{"compound": "AlPS4", "space_group": "P-1", "method": "hybrid DFT (HSE06)", "calculated least direct gap [eV]": 3.52, "calculated band gap with spin-orbit coupling [eV]": 3.42}
{"compound": "LaTeI", "space_group": "Pmmn, orthorhombic", "method": "hybrid DFT (HSE06)", "calculated least direct gap [eV]": 2.72, "calculated band gap with spin-orbit coupling [eV]": 2.47, "density [g/cm³]": 4.44, "energy above competing phases [meV/atom]": 34}
{"compound": "Tl₄PbSe₃", "space_group": "I4/mcm, tetragonal", "experiment": "Tl4PbSe3 (tetragonal, P4/ncc): band gap 0.34 eV (single crystal, ellipsometry / UV-vis diffuse reflectance)", "method": "hybrid DFT (HSE06)", "calculated least direct gap [eV]": 0.07, "calculated band gap with spin-orbit coupling [eV]": 0.00}
{"compound": "AgGeO₃", "space_group": "Pmma, orthorhombic", "method": "hybrid DFT (HSE06)", "calculated least direct gap [eV]": 2.27}
{"compound": "TlAgTcCl₆", "space_group": "P3̄1c, trigonal", "method": "hybrid DFT (HSE06)", "calculated least direct gap [eV]": 2.34}
{"compound": "Zr2Pt2AlSb", "space_group": "I-42d", "method": "hybrid DFT (HSE06)", "calculated least direct gap [eV]": 1.44, "calculated band gap with spin-orbit coupling [eV]": 1.32, "calculated least direct gap with spin-orbit coupling [eV]": 1.32}
{"compound": "SnMo5O8", "space_group": "P21/c", "method": "hybrid DFT (HSE06)", "calculated least direct gap [eV]": 0.52}
{"compound": "InNbB2O6", "space_group": "Pmn21", "method": "GW (G₀W₀@r2SCAN)", "calculated least direct gap [eV]": 4.46, "quasiparticle weight at valence top": 0.79, "quasiparticle weight at conduction bottom": 0.80, "calculated band gap with spin-orbit coupling [eV]": 4.45, "calculated least direct gap with spin-orbit coupling [eV]": 4.45}
{"compound": "PbGa₂Cl₂F₆", "space_group": "P3̄m1, trigonal", "method": "hybrid DFT (HSE06)", "calculated least direct gap [eV]": 6.20, "calculated band gap with spin-orbit coupling [eV]": 5.81, "calculated least direct gap with spin-orbit coupling [eV]": 5.81}
{"compound": "FrAsH", "space_group": "C2/m, monoclinic", "method": "hybrid DFT (HSE06)", "calculated least direct gap [eV]": 1.36, "calculated band gap with spin-orbit coupling [eV]": 1.04, "calculated least direct gap with spin-orbit coupling [eV]": 1.37}
{"compound": "La₄Bi₂O₉", "space_group": "P1, triclinic", "method": "hybrid DFT (HSE06)", "calculated least direct gap [eV]": 3.86, "density [g/cm³]": 6.22, "energy above competing phases [meV/atom]": 86}
{"compound": "CsBaCr₃F₁₂", "space_group": "C2/c, monoclinic", "method": "r2SCAN+U", "calculated least direct gap [eV]": 3.28}
{"compound": "ordered Mg₀.₅Hg₀.₅S", "space_group": "P3m1, trigonal", "method": "DFT (r2SCAN)", "calculated least direct gap [eV]": 1.16, "calculated band gap with spin-orbit coupling [eV]": 1.13}
{"compound": "Cu₂ZnSiSe₄ (copper zinc silicon selenide)", "space_group": "Pmn2₁, orthorhombic", "experiment": "smallest direct gap 2.35 eV (wurtz-stannite, 300 K), band gap 2.15 eV (wurtz-stannite, indirect, E perpendicular to c, extrapolated to 0 K), density 5.22 g/cm³ (orthorhombic wurtz-stannite, observed)", "method": "hybrid DFT (HSE06)", "calculated least direct gap [eV]": 1.68, "calculated band gap with spin-orbit coupling [eV]": 1.65, "density [g/cm³]": 5.17, "energy above competing phases [meV/atom]": -15}
{"compound": "Li₄BaB₂N₄", "space_group": "P1̄, triclinic", "method": "hybrid DFT (HSE06)", "calculated least direct gap [eV]": 4.70, "calculated band gap with spin-orbit coupling [eV]": 4.28}
{"compound": "C₈H₇NO₃S", "space_group": "P2₁/m, monoclinic", "method": "r2SCAN+rVV10", "calculated least direct gap [eV]": 3.74}
{"compound": "FeS (iron(II) sulfide)", "space_group": "Cmme, orthorhombic", "experiment": "FeS (hexagonal troilite, P-62c): band gap 0.04 eV", "method": "r2SCAN+rVV10", "calculated least direct gap [eV]": 0.69}
{"compound": "EuSbO₄", "space_group": "P2₁/c, monoclinic", "method": "DFT (r2SCAN)", "calculated least direct gap [eV]": 0.57, "calculated band gap with spin-orbit coupling [eV]": 0.51}
{"compound": "C12H14Br2N2Zn", "space_group": "C2/c", "method": "hybrid DFT (HSE06)", "calculated least direct gap [eV]": 5.11, "calculated band gap with spin-orbit coupling [eV]": 4.93}
{"compound": "W₈Se₉S₁₆", "space_group": "P3̄, trigonal", "method": "hybrid DFT (HSE06)", "calculated least direct gap [eV]": 1.69}
{"compound": "Li₂MnUCl₈", "space_group": "P2/m, monoclinic", "method": "r2SCAN+U+rVV10", "calculated least direct gap [eV]": 1.10, "calculated band gap with spin-orbit coupling [eV]": 0.94}
{"compound": "Ba23SnMo8O48", "space_group": "P1", "method": "r2SCANh", "calculated least direct gap [eV]": 2.56, "calculated band gap with spin-orbit coupling [eV]": 2.48, "density [g/cm³]": 6.06, "energy above competing phases [meV/atom]": 29}
{"compound": "CdInGeSb3", "space_group": "P21", "method": "r2SCANh", "calculated least direct gap [eV]": 1.12, "calculated band gap with spin-orbit coupling [eV]": 1.06, "density [g/cm³]": 5.45, "energy above competing phases [meV/atom]": 78}
{"compound": "alumotantite (aluminum tantalate)", "experiment": "density 7.47 g/cm³ (alumotantite)", "method": "hybrid DFT (HSE06)", "calculated least direct gap [eV]": 5.07, "calculated band gap with spin-orbit coupling [eV]": 5.01, "density [g/cm³]": 7.55, "energy above competing phases [meV/atom]": 13}
{"compound": "Ca₂GeP₂", "space_group": "Cmc2₁, orthorhombic", "method": "hybrid DFT (HSE06)", "calculated least direct gap [eV]": 1.05, "calculated band gap with spin-orbit coupling [eV]": 0.66}